DFT results

According to r2SCAN meta-GGA, GaFeNi₂ in Fm3̄m, cubic has a largest atomic magnetic moment of 3.09 μB, a magnetization of 0.94 T, a magnitude of the spin polarisation of the Fermi-level density of states of 61 % and an energy of the lowest non-ferromagnetic order relative to the ferromagnetic state of 49 meV per magnetic atom. As measured, GaFeNi2 (orthorhombic martensite) has a saturation moment per atom of 0.792 μB (5 K). According to r2SCAN meta-GGA, Sc₂Mn₂Zn₆Cd₄LuTl₃S₁₈ in P3̄m1, trigonal has a largest atomic magnetic moment of 4.14 μB, a magnetization of 0.00 T and an energy of the lowest non-ferromagnetic order relative to the ferromagnetic state of -117 meV per magnetic atom. At the r2SCAN meta-GGA level, Fe4Pt in R-3m shows a largest atomic magnetic moment of 3.05 μB, a magnetization of 2.22 T, a magnitude of the spin polarisation of the Fermi-level density of states of 46 % and an energy of the lowest non-ferromagnetic order relative to the ferromagnetic state of 135 meV per magnetic atom. According to r2SCAN meta-GGA, orthorhombic MnFeP in Pnma has a largest atomic magnetic moment of 3.33 μB, a magnetization of 1.34 T, a magnitude of the spin polarisation of the Fermi-level density of states of 15 % and an energy of the lowest non-ferromagnetic order relative to the ferromagnetic state of 15 meV per magnetic atom. As measured, it has an ordered moment of 2.6 μB (for Mn). At the r2SCAN meta-GGA level, Ti₃C in P6₃/mmc, hexagonal (remark: the magnetic order is undecided) shows a largest atomic magnetic moment of 0.42 μB, a magnetization of 0.00 T, a magnitude of the spin polarisation of the Fermi-level density of states of 0.00 % and an energy of the lowest non-ferromagnetic order relative to the ferromagnetic state of -2 meV per magnetic atom. At the r2SCAN+rVV10 level, YYbI₅ in Cmcm, orthorhombic (remark: the magnetic order is undecided) shows a largest atomic magnetic moment of 0.11 μB, a magnetization of 0.00 T and a magnitude of the spin polarisation of the Fermi-level density of states of 73 %. At the r2SCAN meta-GGA level, MoMnCo2 in P42/mmc shows a largest atomic magnetic moment of 3.23 μB, a magnetization of 0.00 T, a magnitude of the spin polarisation of the Fermi-level density of states of 7 % and an energy of the lowest non-ferromagnetic order relative to the ferromagnetic state of -53 meV per magnetic atom. At the r2SCAN meta-GGA level, Pt₄Ni₃ in I4/mmm, tetragonal shows a largest atomic magnetic moment of 1.03 μB, a magnetization of 0.53 T, a magnitude of the spin polarisation of the Fermi-level density of states of 56 % and an energy of the lowest non-ferromagnetic order relative to the ferromagnetic state of 7 meV per magnetic atom. At the r2SCAN+U level, NiMnHTeO6 in P21 shows a largest atomic magnetic moment of 3.29 μB, a magnetization of 0.00 T and an energy of the lowest non-ferromagnetic order relative to the ferromagnetic state of -6.9 meV per magnetic atom. At the r2SCAN meta-GGA level, YTi4Mn2 in I4/mmm shows a largest atomic magnetic moment of 3.47 μB, a magnetization of 0.00 T, a magnitude of the spin polarisation of the Fermi-level density of states of 0.00 % and an energy of the lowest non-ferromagnetic order relative to the ferromagnetic state of -12 meV per magnetic atom. At the r2SCAN meta-GGA level, C15 Co₂Hf in Fd3̄m, cubic shows a largest atomic magnetic moment of 1.34 μB, a magnetization of 0.58 T, a magnitude of the spin polarisation of the Fermi-level density of states of 8 % and an energy of the lowest non-ferromagnetic order relative to the ferromagnetic state of 70 meV per magnetic atom. According to OFR2, Al₂GaFe₅ in I4/mmm, tetragonal has a largest atomic magnetic moment of 2.25 μB, a magnetization of 0.63 T, a magnitude of the spin polarisation of the Fermi-level density of states of 29 % and an energy of the lowest non-ferromagnetic order relative to the ferromagnetic state of 8 meV per magnetic atom. At the r2SCAN meta-GGA level, BaMnSc2S5 in Pmc21 shows a largest atomic magnetic moment of 4.15 μB, a magnetization of 0.00 T and an energy of the lowest non-ferromagnetic order relative to the ferromagnetic state of -158 meV per magnetic atom. According to r2SCAN+U, FeMgGe₂O₆ in C2/c, monoclinic has a largest atomic magnetic moment of 3.46 μB, a magnetization of 0.00 T and an energy of the lowest non-ferromagnetic order relative to the ferromagnetic state of -2 meV per magnetic atom. According to r2SCAN meta-GGA, W₄Co₂O₁₁Te₂ in I4/mmm, tetragonal (remark: the magnetic order is undecided) has a largest atomic magnetic moment of 1.85 μB, a magnetization of 0.15 T, a magnitude of the spin polarisation of the Fermi-level density of states of 1 % and an energy of the lowest non-ferromagnetic order relative to the ferromagnetic state of 0.0 meV per magnetic atom. According to r2SCAN+rVV10, Mo₂AlScSb₂O₁₂ in Cmmm, orthorhombic has a largest atomic magnetic moment of 0.47 μB, a magnetization of 0.00 T and an energy of the lowest non-ferromagnetic order relative to the ferromagnetic state of -34.8 meV per magnetic atom. At the r2SCAN meta-GGA level, Cu₄Ni₅V₆ in P4₂/mnm, tetragonal shows a largest atomic magnetic moment of 1.58 μB, a magnetization of 0.00 T, a magnitude of the spin polarisation of the Fermi-level density of states of 0.00 % and an energy of the lowest non-ferromagnetic order relative to the ferromagnetic state of -5.4 meV per magnetic atom. According to r2SCAN+rVV10, AgRuO₅P in P2₁2₁2₁, orthorhombic has a largest atomic magnetic moment of 0.77 μB, a magnetization of 0.00 T and an energy of the lowest non-ferromagnetic order relative to the ferromagnetic state of -171 meV per magnetic atom. At the r2SCANh level, Os₃Ca₂O₈ in Cm, monoclinic shows a largest atomic magnetic moment of 0.56 μB and a magnetization of 0.00 T. According to r2SCAN meta-GGA, Y3BiRu4O14 in R-3m has a largest atomic magnetic moment of 1.18 μB, a magnetization of 0.00 T and an energy of the lowest non-ferromagnetic order relative to the ferromagnetic state of -85 meV per magnetic atom. According to r2SCAN+D4, V₃CsSe₃ in P2₁/m, monoclinic (remark: the magnetic order is undecided) has a largest atomic magnetic moment of 1.68 μB, a magnetization of 0.15 T, a magnitude of the spin polarisation of the Fermi-level density of states of 26 % and an energy of the lowest non-ferromagnetic order relative to the ferromagnetic state of -223 meV per magnetic atom. According to r2SCAN meta-GGA, Fe₄MnVSi₂ in R3̄m, rhombohedral has a largest atomic magnetic moment of 3.01 μB, a magnetization of 0.54 T, a magnitude of the spin polarisation of the Fermi-level density of states of 100 % and an energy of the lowest non-ferromagnetic order relative to the ferromagnetic state of 8 meV per magnetic atom. According to r2SCAN meta-GGA, Li2Ni(CO3)2 in P21/c (remark: the magnetic order is undecided) has a largest atomic magnetic moment of 1.64 μB, a magnetization of 0.21 T and an energy of the lowest non-ferromagnetic order relative to the ferromagnetic state of 0.0 meV per magnetic atom. According to OFR2, Ti₃CBi in Pm3̄m, cubic has a largest atomic magnetic moment of 0.46 μB, a magnetization of 0.00 T and a magnitude of the spin polarisation of the Fermi-level density of states of 0.00 %.